Calculated properties

crystal	space group	case	experiment	theory	remark	result
BaPdSn3	Fmm2	-	-	HSE06 hybrid DFT	-	density of states within about 0.4 eV of the Fermi energy 0.348 states/eV per atom
SrCa2Au	P4mm	-	-	HSEsol	-	theoretical Eg 0.00 eV
Rb3Sm2YO6	C2/m	-	-	r2SCAN meta-GGA	-	Rb 4p orbital occupancy per atom 5.9; mean energy of the filled rubidium 4p states measured from the valence band edge -9.93 eV; Sm 5d orbital occupancy per atom 1.3; mean energy of the filled samarium 5d states measured from the valence band edge -1.51 eV; Y 4d orbital occupancy per atom 1.2; mean energy of the filled yttrium 4d states measured from the valence band edge -1.45 eV
C11H19Cl2FeN2PS	P-1	-	-	r²SCAN+rVV10	-	magnetization 0.12 T
PbHfSe3	Pm-3m	-	-	DFT (PBEsol)	-	vL (polycrystal) 3.699 km/s; speed of sound (shear waves, polycrystal) 1.802 km/s; Debye temperature (elastic) 201.1 K
Al5Sb3Te3	Pmm2	-	-	r2SCAN meta-GGA	-	Debye average elastic wave velocity (vm) 2.53 km/s; longitudinal sound velocity along the fastest direction 4.47 km/s; slowest speed of sound in any crystal direction 1.66 km/s; acoustic impedance Z (polycrystal) 17.3 MRayl; minimum lattice thermal conductivity at 300 K (Cahill model) 0.47 W/(m K)
Cr3Ru	P4/mmm	-	-	DFT (PBEsol)	-	density of states within about 0.2 eV of the Fermi energy 1.015 states/eV per atom; mean Fermi velocity ⟨vF⟩ 3.161 10⁵ m/s; spin polarization P close to the Fermi level 12.65 %; Voigt–Reuss–Hill shear modulus 128.8 GPa; Young's modulus (Voigt–Reuss–Hill average) 334.6 GPa; C11 484.8 GPa
HgMoO4	P2/c	-	-	B3PW91	-	theoretical direct gap Eg,dir 3.587 eV; median optical transition energy 6.857 eV
Ti2NiAs	P21/m	-	-	r2SCAN meta-GGA	-	average net Bader charge per Ti atom 1.37 e; average net Bader charge per Ni atom -1.28 e; average net Bader charge per As atom -1.47 e
magnesite (MgCO3)	R-3c	Li_i defect	-	r²SCAN with HSE06 band edges	further charges may be stable	luminescence band width at 300 K for capture of a hole by the defect with charge 0 1.11 eV
Tl2BaNp3O12	C2/m	-	-	r²SCAN+U	-	total spin mag. moment incl. SO coupling 0.94 μB per formula unit
Hf2NbB2	P4/mbm	-	-	r2SCAN meta-GGA	-	density of electronic states at εF 0.73 per eV per atom
rhombohedral Sb2Te3	-	non-spin-polarized	Sb2Te3 (rhombohedral, R-3m): density = 6.5 g/cm³	r²SCAN+D4	-	D_calc 6.28 g/cm3
Ti4C2BiS	P-6m2	-	-	r2SCAN meta-GGA	-	11 component of the elastic stiffness tensor in Voigt notation 272 GPa; 12 component of the elastic stiffness tensor in Voigt notation 118 GPa; 13 component of the elastic stiffness tensor in Voigt notation 73.0 GPa; 33 component of the elastic stiffness tensor in Voigt notation 250 GPa; 44 component of the elastic stiffness tensor in Voigt notation 81.1 GPa
massicot (PbO)	-	-	volume = 19.22 Å³/atom (diffraction)	rev-vdW-DF2	-	mean atomic volume 19.9 Å3/atom
CuNb2Te4	Pm	-	-	r2SCAN meta-GGA	-	ε1 at 633 nm 10; optical dielectric constant (imaginary part, 633 nm) 8.0